wurtzite ZnO (P63mc), at 2 GPa
functional: DFT (PBEsol)
orientationally averaged effective hole mass (harmonic average): 0.416 m_e
Hill-averaged shear modulus GH: 37.81 GPa
VRH-averaged elastic modulus E: 105.0 GPa
c11: 209.3 GPa
c12: 136.5 GPa
expt.: ZnO (P63mc) at ambient pressure: shear modulus = 45.6 GPa (ceramic, pore-free), Young's modulus = 123.5 GPa (polycrystal, 298 K); ZnO (wurtzite, P63mc) at ambient pressure: hole mass = 0.59 m_e (single value), C11 = 207 GPa (298 K); ZnO (zincite, P63mc) at ambient pressure: C12 = 121.1 GPa (single crystal, 298 K)

cubic Pb₃CaSe₄ (Pm-3m)
functional: DFT (PBE)
orientationally averaged effective hole mass (harmonic average): 0.122 m_e
Hill-averaged shear modulus GH: 27.19 GPa
VRH-averaged elastic modulus E: 68.49 GPa
highest phonon frequency at q = 0 for the cell used in the calculation: 134.7 1/cm
mixing energy relative to CaSe and PbSe in the Fm-3m structure: 6.609 meV atom⁻¹
νH: 0.260

hexagonal NdHO (neodymium oxyhydride) (P-62m)
functional: hybrid DFT (HSE06)
remark: 4f levels left out
computed Eg: 4.2 eV

cubic cadmium fluoride, +2.4% (001) biaxial strain
functional: HSE06@PBE
computed Eg: 4.9 eV
expt.: unstrained CdF2 (Fm-3m): band gap = 8.0 eV (approximate)

tetragonal In₂PdNa (P4/mmm)
functional: r²SCAN+rVV10
computed Eg: 0.0 eV

rhombohedral GaLiRb₂F₆ (R-3m)
functional: DFT (r2SCAN)
average volume per atom: 14 Å³/atom
expt.: volume = 14.17 Å³/atom (diffraction)

tetragonal AuMn₂ (I4/mmm)
functional: DFT (PBE)
E_f: 0.0 eV atom⁻¹

beta-magnesium arsenide (P-3m1)
functional: DFT (LDA)
K0: 59 GPa

rhombohedral PbSnB₂O₆ (R-3c)
functional: DFT (r2SCAN)
calculated density: 6.07 g/cm^3
decomposition energy (negative if stable): 0 meV atom⁻¹
cohesive energy: 5.70 eV atom⁻¹

tetragonal MgNa₂P (P4/nmm)
functional: DFT (PBEsol)
calculated density: 1.69 g/cm^3
total density of states (TDOS) at EF: 0.14 per eV per atom

FePdH2 (P-4m2)
functional: DFT (r2SCAN)
maximum atomic magnetic moment μ_max: 2.75 μ_B
magnetization: 0.00 T
Fermi-level spin polarization magnitude: 0.0 %
energetic preference for ferromagnetism over the lowest-lying alternative ordering: -64 meV per magnetic atom

RbBF4 (I-4)
functional: DFT (r2SCAN)
occupied Rb p-band center: -6.12 eV

Li2B4O7 (I41cd)
functional: DFT (r2SCAN)
calculated density: 2.41 g/cm^3
decomposition energy (negative if stable): 1 meV atom⁻¹
cohesive energy: 6.27 eV atom⁻¹
expt.: density = 2.45 g/cm³ (single crystal)

gamma-titanium aluminide (P4/mmm), -2.4% uniaxial strain parallel to [110]
functional: EAM (force field)
average volume per atom: 17 Å³/atom

rhombohedral Al₆Si₄Sb (R-3c), wavelength: 350, thickness: 10
functional: DFT (PBEsol)
smallest eigenvalue of the plasma frequency tensor: 5.66 eV
median-to-maximum ratio of the plasma frequencies along the three principal axes: 0.94
reflectivity at 350 nm: 86 %
−Re(ε)/Im(ε) at a wavelength of 350 nm: 2.79
color coordinate L*: 95
a*: 0.00

wurtzite lithium chloride
functional: DD-RSH-CAM
offset of the lowest direct gap above the band gap calculated with DD-RSH-CAM: 0.00 eV

As (Cmce), sheet, 5 layers
functional: r²SCAN+D3(BJ)
cleavage energy Ecl: 0.5 J/m2

trigonal Pb₄TlPd₃Cs (P3m1)
functional: DFT (r2SCAN)
computed Eg: 0.0 eV

WC-type vanadium nitride
functional: derived from our DFT code (LDA) and from the RPA on formation and cohesion (on PBE's orbitals)
RPA correction to the formation energy: 0.46 eV atom⁻¹

Al5Cr3O12 (P1)
functional: r²SCAN+U
maximum atomic magnetic moment μ_max: 2.45 μ_B
magnetization: 0.58 T
energetic preference for ferromagnetism over the lowest-lying alternative ordering: 2 meV per magnetic atom

orthorhombic CaBeC₂O₆ (C222₁)
functional: DD-r²SCANH
energy by which the lowest direct gap exceeds the band gap with the DD-r2SCANH functional: 0.14 eV

film of Ga₁₈In₁₈N₃₆ with calcium impurities (thickness = 700 nm, host doping = 1 × 10¹⁷/cm³)
functional: VASP (PBE+U)
level position in the gap, Et − E_VBM: 0.5029 eV
voltage under open-circuit conditions: 1.28 V
η: 11.3 %

cubic AgLi₂Sb (F-43m)
functional: DFT (r2SCAN)
remark: without LO-TO splitting
maximum zone-center phonon frequency (no LO-TO splitting): 304 1/cm

RbNaSO4 (Cm)
functional: r²SCAN+rVV10
calculated density: 3.14 g/cm^3
cohesive energy: 4.33 eV atom⁻¹

orthorhombic PtMgCa (Pnma)
functional: DFT (r2SCAN)
net magnetization: 0.0 μB/atom

FePTe3, neutral P vacancy in a sheet, 30-atom cell
functional: DFT (PBEsol)
remark: doubtful: the moment doesn't fit the electron count, so bands are partly filled on this k-mesh
net spin magnetic moment per cell: 3.739 μ_B
largest single-site spin moment (m_max): 0.749 μ_B

cubic Zr₃GeO₈ (P-43m)
functional: r²SCAN, of the electrons alone, at long wavelengths
index of refraction (n): 2.201
birefringence magnitude: 0.000

hexagonal Hg (mercury) (P6₃/mmc)
functional: DFT (r2SCAN)
calculated density: 11.87 g/cm^3
decomposition energy (negative if stable): -3 meV atom⁻¹
cohesive energy: 0.47 eV atom⁻¹
total density of states (TDOS) at EF: 0.041 per eV per atom
expt.: Hg (rhombohedral, R-3m): density = 14.3 g/cm³; Hg (solid, R-3m): cohesive energy = 65 kJ/mol, or 0.674 eV per atom (0 K)

trigonal Ag₂GdCaGe₂ (P3m1)
functional: DFT (PBE)
calculated density: 6.94 g/cm^3
decomposition energy (negative if stable): 44 meV atom⁻¹
cohesive energy: 3.55 eV atom⁻¹
total density of states (TDOS) at EF: 0.49 per eV per atom

NiAs-type IrSn (P63/mmc)
functional: phonons alone in r²SCAN, at 300 K
electron λ_mfp (300 K, r2SCAN): 12.2 nm

cubic Hf₄InS₈ (F-43m)
functional: DFT (PBE)
average volume per atom: 23 Å³/atom

cubic AlRu₂Sc (Fm-3m)
functional: DFT (r2SCAN)
average volume per atom: 15 Å³/atom